Q: What does r2SCAN+rVV10 give for ReSn₄Ta₃W₄ (space group #38)?
A: The calculated band-gap energy is 0.00 eV.

Task: estimate the HSE result for Rh₂Ta (space group #65).
Answer: calculated band-gap energy 0.00 eV

Q: What does DSH give for K2SrTa2O7 (space group I4/mmm) (at 12 GPa)?
A: The calculated band-gap energy is 5.11 eV.
When K2SrTa2O7 (I4/mmm) at ambient pressure is measured, the band gap is 3.8 eV (powder, diffuse reflectance).

Q: What does HSE give for MoW2N6 (space group C222)?
A: The calculated band-gap energy is 1.34 eV.

Task: estimate the HSE result for Cd(VO)2(PO4)2 (space group P21/c).
Answer: calculated band-gap energy 3.55 eV

Task: estimate the HSE result for C₂CdK₂O₆ (space group #166).
Answer: calculated band-gap energy 4.60 eV

Task: estimate the HSE result for triclinic CuO₄W.
Answer: calculated band-gap energy 3.52 eV
Experimentally, CuO4W (P-1) has a band gap of 2.3 eV (triclinic, wolframite-related, 300 K, optical absorption).

Task: estimate the HSE result for Ba₄Br₃Sb (space group #13).
Answer: calculated band-gap energy 0.00 eV